monoclinic Mg2Zn4SbAs3 (Cm) by DFT-LDA (remark: doubtful: it includes the strain energy of another functional's geometry) -> enthalpy of formation -0.23 eV per atom
hexagonal SnAt2 (P63mc), 2D form, layer count 2 by HSE06 hybrid DFT -> calculated energy band gap 1.94 eV
orthorhombic ZrFe2Co6Al3 (Immm) by r2SCAN meta-GGA -> magnetic moment per atom 0.92 μ_B/atom
orthorhombic Pb2GeSeTe2 (Imm2) by DFT-LDA -> enthalpy of formation -0.29 eV per atom
monoclinic RbAgSb2S4 (C2), using the RbKSb2S4 cell parameters by SG4 (remark: doubtful: a control may not isolate what it is meant to, or may not be quite as described) -> lowest optical phonon frequency at Γ (imaginary shown as negative) -66.84 cm-1
orthorhombic Rb2AgTaS4 (Fddd), holes in the valence band by HSE06 + SOC -> (PF/τ)_max (300 K) 12 ×10¹⁰ W/(m K² s), (PF/τ)_max (600 K) 27 ×10¹⁰ W/(m K² s), (PF/τ)_max (900 K) 38 ×10¹⁰ W/(m K² s)
La2GaAl (Amm2) by r2SCAN meta-GGA -> plasma energy 2.46 eV, Fermi velocity vF (rms) 3.07 ×10⁵ m/s, λ × ρ0 28.7 ×10⁻¹⁶ Ω m², lowest Drude plasma frequency 2.07 eV, ωp,max 2.86 eV, product of resistivity and electron mean free path along the most favourable axis 20.4 ×10⁻¹⁶ Ω m²
rhombohedral SrCO3 (strontium carbonate) (R3m), -0.75% uniaxial deformation along [0001] by r2SCAN meta-GGA -> V/N 12.8 Å³/atom [observed: unstrained SrCO3 (Pnma): volume 12.76 Å³/atom (diffraction)]
hexagonal ScRh6Si4 (P-6m2) by r2SCAN meta-GGA -> bulk elastic modulus 225 GPa
monoclinic C16H12N8Zn (C2/c) by r2SCAN + SOC -> spin-orbit-induced spin splitting in the valence band 0.00 meV, k-linear spin-splitting coefficient of the valence band 0.00 eV Å, conduction band spin-splitting energy 0.00 meV, conduction-band spin-splitting constant α 0.00 eV Å
CdZnSe2 (I-42d) by r2SCAN + SOC -> intrinsic a-axis conductivity normalised by the relaxation time τ at 900 K 0.0017 ×10¹⁸ per Ω m s, conductivity-to-relaxation-time ratio (undoped, c direction, 900 K) 0.0017 ×10¹⁸ per Ω m s
monoclinic Zn4(C2O4)(PO4)2·2H2O (P21/c) by r2SCAN+rVV10 -> H–O nearest-neighbor distance 0.98 Å, C–O nearest-neighbor distance 1.25 Å, P–O nearest-neighbor distance 1.54 Å, Zn–O nearest-neighbor distance 1.94 Å
triclinic C4H20Cl6Ir2O6 (P-1), under an applied pressure of 4 GPa by DD-RSH-CAM -> calculated Eg^dir 6.008 eV
1T-hafnium disulfide (P-3m1), NSP calculation by r2SCAN+rVV10 -> crystal density 6.00 g cm⁻³, cohesive energy of the solid 6.09 eV per atom [observed: HfS2 (hexagonal, P-3m1): density 6.03 g/cm³ (theoretical density)]
orthorhombic Sr3As2 (strontium arsenide) (Pnma), holes in the valence band by r2SCAN + SOC (remark: The undoped crystal's own electrons and holes change the coefficient by 10 μV/K or more up to 10¹⁸ per cm³ at 900 K, and the second set's often at heavier doping and lower temperature too. Those values hang on the gap, and on giving electrons and holes the same relaxation time. r2SCAN usually makes a gap too narrow) -> (PF/τ)_max (300 K) 4.8 ×10¹⁰ W/(m K² s), (PF/τ)_max (600 K) 12 ×10¹⁰ W/(m K² s), (PF/τ)_max (900 K) 16 ×10¹⁰ W/(m K² s)
MgAl2S4 (R-3m), S on Al's site by r2SCAN+rVV10 with HSE06 band edges -> unpaired-electron count n_unp at a net charge of +1 0.00, unpaired-electron count n_unp at a net charge of 0 1, unpaired-electron count n_unp at a net charge of -1 0.00, unpaired-electron count n_unp at a net charge of -2 1, unpaired-electron count n_unp at a net charge of -3 0.00
orthorhombic MgCu5Al7 (Imm2) by r2SCAN meta-GGA -> C44 58.9 GPa, C55 54.4 GPa, C66 56.2 GPa
tetragonal UPdSb2 (P4/nmm) by HSE06 hybrid DFT -> V/N 23.5 Å³/atom
h-BN-type ZnO (P63/mmc) by r2SCAN+rVV10 -> enthalpy of formation -1.61 eV per atom [observed: ZnO (zincite, P63mc): formation enthalpy -348.28 kJ/mol, or -1.8048 eV/atom (298 K)]
trigonal SrMgAg2Sn2 (P-3m1) by r2SCAN meta-GGA -> absorptive part of the interband relative permittivity at 3 eV 17, absorptive part of the interband relative permittivity at 5 eV 5.3
CdS(100) (F-43m)/AlInP2(001) (P-4m2) [zincblende (100)] interface, lattice match 4 by HSE06 hybrid DFT (remark: not checked against measurements) -> valence band offset Ev(film) − Ev(substrate) -0.63 eV, conduction band offset Ec(film) − Ec(substrate) -0.71 eV
Ag6Si2O7 (P2/c), +3% uniaxial strain along [010] by r2SCAN meta-GGA -> lattice parameter a 7.880 Å, unit-cell parameter b 5.446 Å, c lattice constant 10.49 Å, crystal density 6.635 g cm⁻³, mean nearest-neighbour distance 1.875 Å, d_min(Ag–first shell) 2.173 Å [observed: unstrained Ag6Si2O7 (monoclinic, P2/c): density 6.58 g/cm³ (single crystal)]
monoclinic Ca3Ce2HfP6 (C2/m) by r2SCAN meta-GGA -> energy above the convex hull 13 meV per atom, cohesive energy of the solid 4.90 eV per atom, crystal density 4.52 g cm⁻³, E_form (SOC) -1.494 eV per atom
tetragonal MoIrZn (P4mm) by r2SCAN meta-GGA (remark: metallic, and in good metals electrons carry most of the heat) -> electron thermal conductivity ke at 300 K (WF law) 42 W/(m K), bulk/shear modulus ratio 1.72, longitudinal wave velocity 5.28 km s⁻¹, transverse wave speed cT 3.02 km s⁻¹, mean sound velocity vm 3.36 km s⁻¹, Debye characteristic temperature 411 K, minimum phonon thermal conductivity 1.1 W/(m K)
Fd-3m LaRh2(111) on Fd-3m LaMg2(111) by r2SCAN+rVV10 -> ideal work of separation (W_sep) 2.70 J/m², shortest nearest-neighbor distance across the interface 2.46 Å, contact potential difference Φ(film) − Φ(substrate) -0.0509 eV
HfWTi2C4 (R3m) by r2SCAN meta-GGA -> lowest optical phonon frequency at Γ (imaginary shown as negative) 86.09 cm-1
monoclinic In2GaAlTe4 (C2), holes in the valence band by r2SCAN + SOC (remark: The undoped crystal's own electrons and holes change the coefficient by 10 μV/K or more up to 10¹⁹ per cm³ at 600 K and up to 10²⁰ at 900 K, and the second set's often at heavier doping and lower temperature too. Those values, of which some even have their sign reversed, hang on the gap, and on giving electrons and holes the same relaxation time. r2SCAN usually makes a gap too narrow. HSE06 gives these bands a gap of 0.70 eV) -> thermopower S with 1e+18 carriers/cm³ at 600 K -67 μV K⁻¹, thermopower S with 1e+19 carriers/cm³ at 600 K 394 μV K⁻¹, thermopower S with 1e+20 carriers/cm³ at 600 K 254 μV K⁻¹, thermopower S with 1e+21 carriers/cm³ at 600 K 91 μV K⁻¹
trigonal In3P2As (P3m1) by r2SCAN meta-GGA -> calculated Eg^dir 0.613 eV
bilayer CoNiSe4 by r2SCAN+rVV10 (remark: this method failed a lab check: work of separation) -> work of adhesion (Wad) 0.653 J/m²
amorphous silicon calcium boron oxide (Ca/(Si+Ca+B) = 0.25, B/(Si+Ca+B) = 0.1) by r2SCAN meta-GGA (remark: a learned potential made the glass) -> ε(0) 5.860
cubic Ba2LaSbO6 (Fm-3m) by HSE06+BSE (remark: doubtful) -> Eb^exc of the direct-exciton ground state 0.821 eV, 589 nm refractive index with excitonic contributions included 2.072
tetragonal ZnSb2 (P43212) by r2SCAN+rVV10 -> splitting of the top two valence bands 0.00 eV